Formula & Symmetry & Case & Method & Remark & Result & measured \\
\hline
Cd6SSe2Te3 & Pmm2 & antimony on the selenium site, 1 out of 4 & DD-r2SCANH & - & computed largest spacing between adjacent energy levels near the Fermi level 0.540 eV; computed occupied-unoccupied gap 0.000 eV; M_tot per cell 1 Bohr magnetons; maximum local spin moment 0.386 Bohr magnetons & - \\
Fe3W(PO4)6 & R3 & - & r2SCAN+U & - & Bader partial charge averaged over Fe sites 2.11 e; Bader partial charge averaged over W sites 3.35 e; Bader partial charge averaged over P sites 3.90 e; Bader partial charge averaged over O sites -1.38 e & - \\
C8H10Br2N6Zn & P-1 & - & r2SCAN+rVV10 & - & shortest N–H distance 1.01 Å; shortest C–H distance 1.08 Å; shortest C–N distance 1.32 Å; shortest Zn–N distance 2.04 Å; shortest Zn–Br distance 2.36 Å & - \\
Sc3GaN & Pm-3m & - & r2SCAN & - & electric field gradient Vzz at Sc -8.29 ×10²¹ V/m²; Sc quadrupolar asymmetry parameter ηQ 0.00; modulus of the scandium nuclear quadrupole coupling e²Qq/h 44.1 MHz; highest pure quadrupole resonance frequency of scandium 9.45 MHz; electric field gradient Vzz at Ga 0.00 ×10²¹ V/m²; electric field gradient Vzz at N 0.00 ×10²¹ V/m² & - \\
MgCo2O4 & P4122 & - & r2SCAN & - & incompressibility 202 GPa & - \\
MoPd4 & R-3m & - & PBEsol & - & incompressibility 219 GPa & - \\
VH2(111) (Fm-3m)/AlN(10-10) (P63mc) junction & - & - & r2SCAN+rVV10 & this method failed a lab check: work of separation & work per unit area to separate the interface into two free surfaces 2.25 J/m² & - \\
SrGaGe & P63/mmc & (0001) surface, ending in half a plane of Sr over Ge & r2SCAN & - & E_surf 1.0 J/m² & - \\
TmTi30C31 & R-3 & - & r2SCAN & 4f moments left out & net magnetization 0.0 Bohr magnetons per atom & - \\
HgCd2O3 & R-3m & interstitial H & DD-RSH-CAM & - & (0/+) donor level above the valence band 1.97 eV; donor ionization energy (0/+) 0.02 eV & - \\
MgFeCrO4 & P4122 & at T = 600 K & r2SCAN+U & - & median MFP of heat-carrying phonons 75 nm; median group velocity vg of the heat carriers 4.4 km/s; median lifetime of the phonons responsible for heat conduction 15 ps & - \\
C26H32B2N2P2 & P-1 & - & r2SCAN+rVV10 shifted to the HSE06 gap & - & photon energy at which the direct absorption coefficient reaches 1 μm⁻¹ 4.92 eV; computed energy difference ΔE (absorption onset minus band gap) 0.03 eV; photon energy at which the direct absorption coefficient reaches 10 μm⁻¹ 4.99 eV; absorption coefficient at 589 nm from direct transitions 0.00 per μm; ideal solar cell efficiency η (thickness L = 0.5 μm, direct absorption) 0.0 % & - \\
GaNbI8 & C2/m & (11-1) surface & r2SCAN+U & - & E_surf 0.0 J/m² & - \\
C9H7Mo2N7O6 & P-1 & - & r2SCAN with spin–orbit coupling & - & valence-band spin splitting 0.00 meV; k-linear spin-splitting coefficient of the valence band 0.00 eV Å; energy separation of the spin-split conduction bands 0.00 meV; linear spin-splitting coefficient of the conduction band 0.00 eV Å & - \\
Ru4CoAu4 & I4/mmm & -3.6% (100) biaxial strain, out-of-plane dimension fixed & optB88-vdW & - & electronic DOS in a window of about ±0.2 eV centered on the Fermi energy 1.169 states/eV per atom; spin polarization around the Fermi energy -24.39 %; maximum local spin moment 1.670 Bohr magnetons & - \\
La6ZnGe2S14 & P3 & - & r2SCAN & - & longitudinal e_max 0.95 C/m2; piezoelectric coefficient d33 maximized over crystal orientation 17.4 pC/N; max. shear d coefficient 21.2 pC/N; abs(dh) 2.3 pC/N; max. longitudinal piezo voltage constant g 60.5 mV m/N; largest squared thickness coupling factor 3.4 % & - \\
8H-ZnS & P63mc & (11-20) in-plane biaxial strain of +2.4% & DSH & - & computed bandgap 3.5 eV & unstrained ZnS (8H, P63mc): band gap 3.83 eV \\
Ba3Fe2RhO9 & P63mc & at 300 K & r2SCAN+U & - & frequency at 50% cumulative lattice thermal conductivity 54 cm⁻¹; frequency at 90% cumulative lattice thermal conductivity 197 cm⁻¹ & - \\
LaSc2MgAu4 & R-3m & - & r2SCAN & - & CIE 1976 lightness 80; a* value 5; CIELAB yellow-blue coordinate b* 11; C* 12 & - \\
ZrTiPt2Si2 & P-4m2 & neutral zirconium on the titanium site, 48-atom cell, chemical potentials of the pure elements & vdW-DF-cx & doubtful: it includes the strain energy of another functional's geometry & ΔEf -0.3 eV & - \\
La3As2Te & P-3m1 & - & PBEsol with spin–orbit coupling & - & (1/ρ)(dρ/dT) at 300 K 0.35 % per K; 77 K resistivity 4.1 uOhm cm; ρ_wire (8 nm, 300 K, best of three axes) 50 uOhm cm; current-weighted electron mean free path at 300 K 14 nm; Drude lifetime τD at T = 300 K 22 fs; Wiedemann–Franz electronic thermal conductivity at 300 K 31 W m-1 K-1 & - \\
ZrTaAs & I4/mmm & - & r2SCAN & - & σ_abs/V for a small spherical nanoparticle in water at λ = 400–700 nm 13 μm²/μm³; σ_abs/V for a small spherical nanoparticle in water at λ = 700–1350 nm 5.1 μm²/μm³ & - \\
fergusonite LuTaO4 & C2/c & titanium on the tantalum site & r2SCAN with HSE06 band edges & - & zero-phonon line for electron capture in charge state 0 4.69 eV; relaxation energy for electron capture in charge state 0 1.19 eV; average vibrational quantum for electron capture by a centre of charge 0 53 meV; lower bound on the Huang–Rhys factor S for electron capture in charge state 0 22.4; classical barrier for nonradiative electron capture in the 0 charge state 2.57 eV; emission maximum assuming radiative electron capture by a center of charge 0 3.50 eV & - \\
Mg8ZnAl2 & Immm & - & r2SCAN & - & bare Drude plasma energy 5.77 eV; minimum unscreened ħω_p over polarizations 5.51 eV; lowest plasmon frequency 11.83 eV; −ε1/ε2 at 633 nm 1.1; percentage of solar radiation absorbed by an opaque slab 21 %; fraction of daylight transmitted by a 10-nm-thick film 12 % & - \\
kesterite Ag2ZnGeS4 & I-4 & - & r2SCAN & - & softest optical mode frequency at q = 0 (negative if unstable) 30.70 cm⁻¹; average κL at 300 K 0.884 W m-1 K-1; basal-plane (⊥ c) lattice thermal conductivity at T = 300 K 0.912 W m-1 K-1; c-axis lattice thermal conductivity at 300 K 0.830 W m-1 K-1; mean κ_lat of the monoisotopic crystal at T = 300 K 0.887 W m-1 K-1 & - \\
Ba2ScZrO6 & Fm-3m & - & OFR2 & - & electronic DOS in a window of about ±0.2 eV centered on the Fermi energy 0.712 states/eV per atom & - \\
CaLa2Ni8Pt & R-3m & - & r2SCAN & - & number of electrons in occupied 5d states per La atom 2.5; DOS-weighted average of E − EF over occupied La 5d states -2.95 eV; number of electrons in occupied 4f states per La atom 0.3; DOS-weighted average of E − EF over occupied La 4f states -2.10 eV; number of electrons in occupied 3d states per Ni atom 8.9; DOS-weighted average of E − EF over occupied Ni 3d states -1.86 eV & - \\
AlYO3 & P21/m & - & HSE06 & - & atomic volume 14 A^3/atom & AlYO3 (P63/mmc): volume 12.34 Å³/atom (diffraction) \\
Zn3CdSSeTe2 & Amm2 & - & SevenNet-l3i5 (machine-learned potential) & - & isotropic shear modulus μ (Hill approximation) 18.37 GPa; VRH-averaged elastic modulus E 49.13 GPa; maximum zone-centre phonon frequency ω_max of the modelled cell 250.7 cm⁻¹; ΔE_mix vs. Amm2 Cd4SSeTe2 and Amm2 Zn4SSeTe2 5.953 meV/atom; Poisson's ratio νH in the Hill approximation 0.337; polycrystalline P-wave velocity 3.809 km/s & - \\
Sr2Ni2Cu15 & R-3m & - & r2SCAN & - & dNN(Ni–Ni) 2.34 Å; dNN(Cu–Cu) 2.43 Å; shortest Sr–Ni distance 3.06 Å & - \\
ordered Ta0.5Nb0.5Ir & P4/mmm & - & r2SCAN & - & Ta quadrupolar asymmetry parameter ηQ 0.00 & - \\
La2O2(O2) & C2/m & - & r2SCAN & - & effective mass of electrons at an angle of 40° to the crystallographic a axis 0.98 mₑ; effective mass of electrons along the crystallographic b axis 1.1 mₑ; electron effective mass me* at 40° from the (001) normal 8.9 mₑ & - \\